{"formula": "Li6Ir2Sn", "sg": "P6/mmm", "xc": "DFT (r2SCAN)", "magnetic moment [μB per atom]": 0.00}
{"formula": "ordered Cd0.25Zn0.75S", "sg": "Cm", "xc": "PET-OMAD-S (machine-learned potential)", "cell volume per atom [Å3/atom]": 20.5}
{"formula": "In3AlN4", "sg": "R-3m", "xc": "rev-vdW-DF2", "average electron effective mass [m₀]": 0.10}
{"formula": "α-Pt2Si", "xc": "DFT (r2SCAN)", "ρ0λ within the basal plane [10⁻¹⁶ Ω m²]": 17.08, "ρ × λ parallel to the c axis [10⁻¹⁶ Ω m²]": 6.296}
{"formula": "Hf2Cr3Ir", "sg": "P63/mmc", "xc": "DFT (PBE)", "largest single-site spin moment (m_max) [μ_B]": 0.000}
{"formula": "TaNbN", "sg": "P4/nmm", "xc": "PET-OMat-S (machine-learned potential)", "cell volume per atom [Å3/atom]": 13.4}
{"formula": "RbLiMnO2", "sg": "I-4m2", "xc": "DFT (r2SCAN)", "ΔHf [eV per atom]": -1.76}
{"formula": "Li3AuS2", "sg": "Ibam", "xc": "r2SCAN+rVV10, averaged at 300 K", "avg. mh* [m₀]": 0.47}
{"formula": "LaNi3Mn4O12", "sg": "Im-3", "xc": "DFT (r2SCAN)", "crystal density [g/cc]": 6.19, "energy relative to competing phases [meV per atom]": 88, "atomization energy per atom [eV per atom]": 5.22, "N(EF) [per eV per atom]": 0.13}
{"formula": "Ca3Bi", "sg": "P63/mmc", "xc": "DFT (PBE)", "magnetic moment [μB per atom]": 0.00}
{"formula": "In5GaPAs5", "sg": "P3m1", "case": "neutral As vacancy defect (site 3 of 5), supercell of 36 atoms", "xc": "DFT (r2SCAN)", "remark": "doubtful: the moment doesn't fit the electron count, so bands are partly filled on this k-mesh", "net μ_spin per cell [μ_B]": 0.875, "largest single-site spin moment (m_max) [μ_B]": 0.097}
{"formula": "LiSrP", "sg": "P63/mmc", "case": "start: r²SCAN", "xc": "G₀W₀@r2SCAN", "lowest direct QP gap from one-shot GW starting from r2SCAN [eV]": 2.61, "r2SCAN-based G0W0 direct–fundamental gap difference [eV]": 0.09}
{"formula": "LiF", "case": "at 20 GPa", "measured": "LiF (Fm-3m) at ambient pressure: highest zone-centre phonon 305.2 cm⁻¹", "xc": "DFT (PBE)", "remark": "without LO-TO splitting", "highest-frequency Γ mode without LO–TO splitting [cm-1]": 440}
{"formula": "IrCuAl", "sg": "P3m1", "xc": "DFT (PBEsol)", "Debye temperature from elastic constants [K]": 374.4}
{"formula": "Ruddlesden-Popper Rb3Cd2Cl7", "xc": "r2SCAN+rVV10", "remark": "without LO-TO splitting", "highest-frequency Γ mode without LO–TO splitting [cm-1]": 264}
{"formula": "SrGaSiH", "sg": "P3m1", "xc": "DFT (PBE)", "hole effective mass (harmonic mean over directions) [m₀]": 0.492}
{"formula": "MgBr2", "sg": "Ibam", "measured": "MgBr2 (P-3m1): cohesive energy 3.12 eV per atom (heats of formation); MgBr2 (trigonal, P-3m1): density 3.72 g/cm³", "xc": "r2SCAN+rVV10", "crystal density [g/cc]": 3.22, "energy relative to competing phases [meV per atom]": 126, "atomization energy per atom [eV per atom]": 3.18}
{"formula": "Li3SbS4", "sg": "Pmn21", "xc": "DFT (r2SCAN)", "remark": "without LO-TO splitting", "highest-frequency Γ mode without LO–TO splitting [cm-1]": 407}
{"formula": "MnCo2N", "sg": "C2", "xc": "DFT (r2SCAN)", "crystal density [g/cc]": 7.63, "energy relative to competing phases [meV per atom]": 269, "atomization energy per atom [eV per atom]": 4.39, "N(EF) [per eV per atom]": 0.59}
{"formula": "BiCl3", "sg": "P21/m", "measured": "BiCl3 (Pna21): density 4.75 g/cm³ (given as specific gravity)", "xc": "r2SCAN+D4", "crystal density [g/cc]": 5.04, "energy relative to competing phases [meV per atom]": -263}
{"formula": "YCo3Ge2", "sg": "P6/mmm", "xc": "DFT (r2SCAN)", "root-mean-square band velocity at EF [10⁵ m/s]": 5.15, "largest plasma frequency divided by the smallest": 2.61}
{"formula": "ordered Cd0.5Hg0.5Se", "sg": "P-4m2", "xc": "HSEsol", "calculated minimum direct energy gap [eV]": 0.558}
{"formula": "CoMoO(PO4)", "sg": "Pnma", "xc": "r2SCAN+U", "crystal density [g/cc]": 4.67, "energy relative to competing phases [meV per atom]": 11}
{"formula": "GeSiC2", "sg": "P-4m2", "case": "-1% uniaxial strain along [001]", "xc": "vdW-DF-cx", "cell volume per atom [Å3/atom]": 11.3}
{"formula": "Hf2CP", "sg": "P-3m1", "xc": "DFT (PBEsol)", "lowest zone-center optical phonon frequency (negative if imaginary) [cm-1]": 129.2, "phonon-limited basal-plane resistivity at 300 K [μΩ·cm]": 78.96, "phonon-limited resistivity along the c axis at 300 K [μΩ·cm]": 96.23, "λep": 1.180, "mean free path le of conduction electrons at 300 K [nm]": 2.248}
{"formula": "Co2F7", "sg": "Cmcm", "xc": "r2SCAN+U", "remark": "the magnetic order is undecided", "highest magnetic moment on any atom [μ_B]": 3.27, "μ_0M_s [T]": 0.10}
{"formula": "rutile OsO2", "xc": "DFT (r2SCAN)", "width of the transparency window above the lowest plasmon [eV]": 0.77, "width of the photon-energy range with indefinite permittivity [eV]": 0.00, "CIELAB chroma": 73, "L* colour parameter": 86, "CIE a*": -12, "color coordinate b*": 72}
{"formula": "La2O2Se", "sg": "I4/mmm", "xc": "DFT (r2SCAN)", "remark": "without LO-TO splitting", "highest-frequency Γ mode without LO–TO splitting [cm-1]": 447}
{"formula": "KHP2O6", "sg": "C2", "xc": "DFT (r2SCAN)", "crystal density [g/cc]": 2.38, "energy relative to competing phases [meV per atom]": -25, "atomization energy per atom [eV per atom]": 4.87}
{"formula": "CrCl2·2H2O", "sg": "C2/m", "xc": "r2SCAN+U+rVV10", "highest magnetic moment on any atom [μ_B]": 3.11, "μ_0M_s [T]": 0.00, "energetic preference for ferromagnetism over the lowest-lying alternative ordering [meV per magnetic atom]": -8}
{"formula": "WSiC2", "sg": "R3m", "xc": "PET-OMAD-S (machine-learned potential)", "c44 [GPa]": 58.63, "ν (Hill average)": 0.340, "longitudinal sound velocity vl (polycrystalline) [km/s]": 6.290, "speed of sound (shear waves, polycrystal) [km/s]": 3.099, "Debye temperature from elastic constants [K]": 459.0}
{"formula": "rock-salt PbSe", "sg": "Fm-3m", "measured": "band gap 0.26 eV (295 K, optical absorption edge)", "xc": "DFT (PBE)", "calculated electronic band gap [eV]": 0.43}